DFT results

1. NaCl-type mercury polonide: r²SCAN+rVV10 V/N 29.8 Å3/atom; vs lab value: volume 30.52 Å³/atom (diffraction)
2. cubic magnesium hexafluorozirconate: r²SCAN V/N 15.9 Å3/atom
3. tetragonal PuPaN2Se (I4mm): r²SCAN V/N 18.5 Å3/atom
4. monoclinic Au2RbCsSSe (Pm): GGA-PBEsol (remark: doubtful: it relaxed to a cell whose proportions differ from the given one's by over 8%) V/N 36.2 Å3/atom
5. rhombohedral Al5Ta (R32): HSE V/N 16.1 Å3/atom
6. In3AuSb4 (I-42m): WC V/N 33.8 Å3/atom
7. triclinic GaBrI2 (P-1), 4 GPa: HSE06+D3 V/N 31.3 Å3/atom
8. LaNi6Ga6 (Immm): r²SCAN V/N 13.9 Å3/atom
9. CsNaNbF6 (P-31c): r²SCAN V/N 20.6 Å3/atom
10. trigonal MoTaSi2C4 (P3m1), 4 GPa: SevenNet-0 (machine-learned potential) V/N 11.7 Å3/atom
11. KLiSeO4 (Imm2), Imm2 order: r²SCAN V/N 20.5 Å3/atom
12. Tl9CmTe6 (I4/m): r²SCAN+rVV10 V/N 32.6 Å3/atom
13. tetragonal Ga3B4P7 (I-4m2), 1.5 GPa: GGA-PBEsol V/N 14.7 Å3/atom
14. orthorhombic Ru4Zr2HfGe2Si2 (Immm): PET-OMAD-S (machine-learned potential) V/N 15.7 Å3/atom
15. Pb0.629Ge0.371Te (Fm-3m), random alloy: r²SCAN+rVV10 (remark: The cell didn't keep the structure that is given, since the atoms of one kind of site moved 0.13 Å together, so its values are those of a distorted form) V/N 32.0 Å3/atom
16. tetragonal In3Ta2 (P4/m): DFT-LDA V/N 18.9 Å3/atom
17. tetragonal strontium orthogermanate (Sr2GeO4) (I4/mmm): PET-MAD-S 1.6 (machine-learned potential) V/N 13.0 Å3/atom
18. In2Ga3P4Sb (R3m), -1.6% biaxial strain in the (0001) plane: PET-MAD-S 1.6 (machine-learned potential) V/N 23.5 Å3/atom
19. Cd3In2Se3S3 (R3): r²SCAN+rVV10 V/N 27.7 Å3/atom
20. Hf2Ni2P3 (C2/m): r²SCAN V/N 14.7 Å3/atom
21. tetragonal Zn4As2IBr (I-4), (100)-plane biaxial strain: -1.6%: MACE-MPA-0 (machine-learned potential) V/N 27.1 Å3/atom
22. scheelite LuNbO4 (I41/a): r²SCAN V/N 11.9 Å3/atom
23. rhombohedral Si3Ge7 (R3m), (0001)-plane biaxial strain: -2%: AM05 V/N 21.5 Å3/atom
24. tetragonal InY2CaN (P4/mmm): r²SCAN V/N 22.6 Å3/atom
25. tetragonal rubidium hydrosulfide (RbHS) (I4/m): r²SCAN V/N 22.9 Å3/atom
26. orthorhombic Ge3Si (Pmma), (010)-plane biaxial strain: +3%: DFT-LDA V/N 22.2 Å3/atom
27. tetragonal GaNbZr2 (P4/mmm): r²SCAN V/N 19.6 Å3/atom
28. trigonal Al2NiCo2Ru (P3m1), 2.5 GPa: GGA-PBEsol V/N 11.5 Å3/atom
29. monoclinic PbH2F6 (C2/c): r²SCAN+rVV10 V/N 10.9 Å3/atom
30. tetragonal Mg3Cr (I4/mmm): PET-OMat-S (machine-learned potential) V/N 20.4 Å3/atom
31. orthorhombic Al3Nb12Ta (Pmmm): r²SCAN V/N 17.6 Å3/atom
32. tetragonal Bi2SnHg (I-42d): r²SCAN+rVV10 V/N 37.8 Å3/atom